According to r2SCAN, NbVW6 (P4/mmm) has a mean Bader basin volume (Nb) of 13.2 Å³, a mean Bader basin volume (V) of 10.2 Å³ and a mean Bader basin volume (W) of 17.1 Å³.
According to PBEsol, PdPtScZn (F$\bar{4}$3m, no. 216) has a lowest optical phonon at the zone centre (negative if imaginary) of 105.0 cm⁻¹.
According to r²SCAN with HSE06 band edges, N on O's site in Mg3TeO6 (R3) (site 9b at 0.04 0.7 0.77, in the growth that favours it most) has a formation energy with Fermi level in mid gap of 4.14 eV.
At the r2SCAN level, Au$_{2}$BaLa (Pmn2$_{1}$, no. 31) shows a field gradient Vzz (Ba) of -7.34 ×10²¹ V/m², a field gradient's asymmetry (Ba) of 0.82, a quadrupole coupling size (Ba) of 41.9 MHz, a highest NQR line (Ba) of 23.2 MHz and a field gradient Vzz (La) of 9.36 ×10²¹ V/m².
According to N12-SX, Cd$_{3}$Hg$_{3}$S$_{4}$Se$_{2}$ (P3m1, no. 156) has a calculated smallest direct gap of 0.544 eV.
At the r2SCAN level, AgAuPdSn$_{2}$ (P4/nmm, no. 129) shows an energy of formation of -0.1 eV/atom.
At the HSE06 level, LiYMgMoN4 (Pc) shows a calculated band gap of 3.6 eV.
At the r²SCAN+U level, CrGaMgO$_{4}$ (P4$_{1}$22, no. 91) shows a quadrupole coupling size (Ga) of 9.08 MHz, a highest NQR line (Ga) of 5.07 MHz, a field gradient Vzz (Cr) of 0.66 ×10²¹ V/m², a field gradient's asymmetry (Cr) of 0.57, a quadrupole coupling size (Cr) of 2.40 MHz and a highest NQR line (Cr) of 1.26 MHz.
According to r2SCAN, Ca$_{2}$CsLiLu$_{9}$Na$_{3}$O$_{18}$ (Cm, no. 8) has a volume of 15 Å³/atom.
At the r²SCAN+U level, Cl$_{2}$F$_{4}$Rb$_{2}$W (C2/m, no. 12) shows a nearest neighbours (W–F) of 1.95 Å, a nearest neighbours (W–Cl) of 2.45 Å and a nearest neighbours (Rb–F) of 2.92 Å.
At the r2SCAN level, Co2TiGe (P63/mmc) shows a net moment of 0.0 μB/atom. Experiment gives Co2TiGe (L2_1 Heusler, Fm-3m) a saturation moment per atom of 0.485 μB (5 K, SQUID magnetometry).
According to r²SCAN+U, MgO$_{12}$P$_{3}$TiW (Cc, no. 9) has an isochoric specific heat at 298 K of 0.542 J/(g K).
At the r²SCAN+rVV10 level, Ca$_{2}$Sb$_{2}$Zn (Pnma, no. 62) shows a nearest neighbours (Zn–Sb) of 2.70 Å and a nearest neighbours (Ca–Sb) of 3.10 Å.
According to r2SCAN, a $\mathrm{P_{Ge}}$-$\mathrm{As_{Ge}}$ pair in Ge has a transition level above valence band (+2/+1) of 0.01 eV and a transition level above valence band (+1/0) of 0.23 eV.
According to r²SCAN+rVV10, Pd(001) on a calcite-type MgCO$_{3}$(10$\bar{1}$4) substrate has a spacing of 2.17 Å.
According to r²SCAN+rVV10, Ti(0001) on TeO2(101) (paratellurite structure) (remark: the interface didn't stay intact) has a spacing of 1.05 Å.
According to r²SCAN+U, CuFeLaO$_{6}$Zn (Pc, no. 7) has a hole mass (at 25° from the normal to the bc plane) of 3.1 m_e, a hole mass (along b) of 5.0 m_e and a hole mass (at 5° from [10−1]) of 42 m_e.
At the r²SCAN+rVV10 level, BaCaCl$_{4}$F$_{16}$ (I$\bar{4}$, no. 82) shows a net moment of 0.0 μB/atom.
According to r2SCAN, B$_{2}$CoMo$_{2}$ (Immm, no. 71) (-0.5% biaxial strain in the (001) plane) has a lowest optical phonon at the zone centre (negative if imaginary) of 222.9 cm⁻¹.
According to r²SCAN+rVV10, LaSbSc (P4/nmm, no. 129) has a unscreened plasma energy of free electrons of 2.15 eV, a least unscreened plasma energy over polarisations of 1.82 eV, a lowest plasmon of 13.93 eV, a sunlight absorbed by an opaque piece of 57 %, a daylight through a 10 nm film of 43 % and a width of hyperbolic range of 0.00 eV.
According to OFR2, FeGaPdRh (F$\bar{4}$3m, no. 216) has a density of states within about 0.2 eV of the Fermi level of 0.802 states/eV per atom, a mean Fermi velocity of 2.577 10⁵ m/s, a spin polarisation near the Fermi level of -59.49 % and a largest spin moment on one atom of 3.043 μB.
At the r2SCAN level, IrScTe (F$\bar{4}$3m, no. 216) shows a states at Fermi level with spin-orbit coupling of 0.00 per eV per atom.
According to optB86b-vdW, Te$_{2}$W$_{3}$ (I4/mmm, no. 139) has an energy of formation of 0.3 eV/atom.
At the r²SCAN+rVV10 level, Br$_{6}$RbScSn (P312, no. 149) shows an elastic constant (C11) of 28.7 GPa, an elastic constant (C12) of 23.0 GPa, an elastic constant (C13) of 11.3 GPa, an elastic constant (C33) of 11.3 GPa, an elastic constant (C44) of 7.4 GPa and an elastic constant (C15) of 3.2 GPa.
At the r2SCAN level, Sb-121 Mossbauer data on BiMg$_{2}$Pd$_{4}$Sb (R$\bar{3}$m, no. 166) shows an isomer shift against InSb (Sb) of 1.19 mm/s, a quadrupole coupling (Sb) of 0.84 mm/s, a field gradient Vzz (Sb) of -1.91 ×10²¹ V/m² and a field gradient's asymmetry (Sb) of 0.00.
According to r²SCAN+U, Li$_{4}$MgMnO$_{6}$ (C2, no. 5) has a volume of 8 Å³/atom.
According to r2SCAN, β-O$_{7}$Si$_{2}$Y$_{2}$ (+2% biaxial strain in the (001) plane) (remark: without LO-TO splitting) has a top optical phonon of 1053 cm-1.
According to r2SCAN, a random substitutional alloy of Ni$_{0.5}$Co$_{0.5}$Al (Pm$\bar{3}$m, no. 221) has a mean sizes of spin moments in atomic spheres (Ni) of 0.12 μB and a mean sizes of spin moments in atomic spheres (Co) of 0.87 μB.
At the r2SCAN level, CdMgS$_{5}$Zn$_{3}$ (R3m, no. 160) shows a lattice constant a of 3.907 Å, a lattice constant c of 48.33 Å, a density of 3.846 g/cm³ and a mean distance to the nearest neighbour of 2.364 Å.
At the r2SCAN level, Sb-121 Mossbauer data on NbNi$_{6}$Sb (Pmm2, no. 25) shows an isomer shift against InSb (Sb) of 3.98 mm/s, a quadrupole coupling (Sb) of -0.66 mm/s, a field gradient Vzz (Sb) of 1.50 ×10²¹ V/m² and a field gradient's asymmetry (Sb) of 0.34.
According to HSE06, Mn$_{2}$Se$_{3}$ (P$\bar{3}$m1, no. 164) has a calculated gap of one spin of 2.11 eV.
According to r2SCAN, Hf$_{2}$P$_{2}$Pd (P6$_{3}$/mmc, no. 194) has a mean Bader basin volume (Hf) of 13.8 Å³, a mean Bader basin volume (Pd) of 16.7 Å³ and a mean Bader basin volume (P) of 20.2 Å³.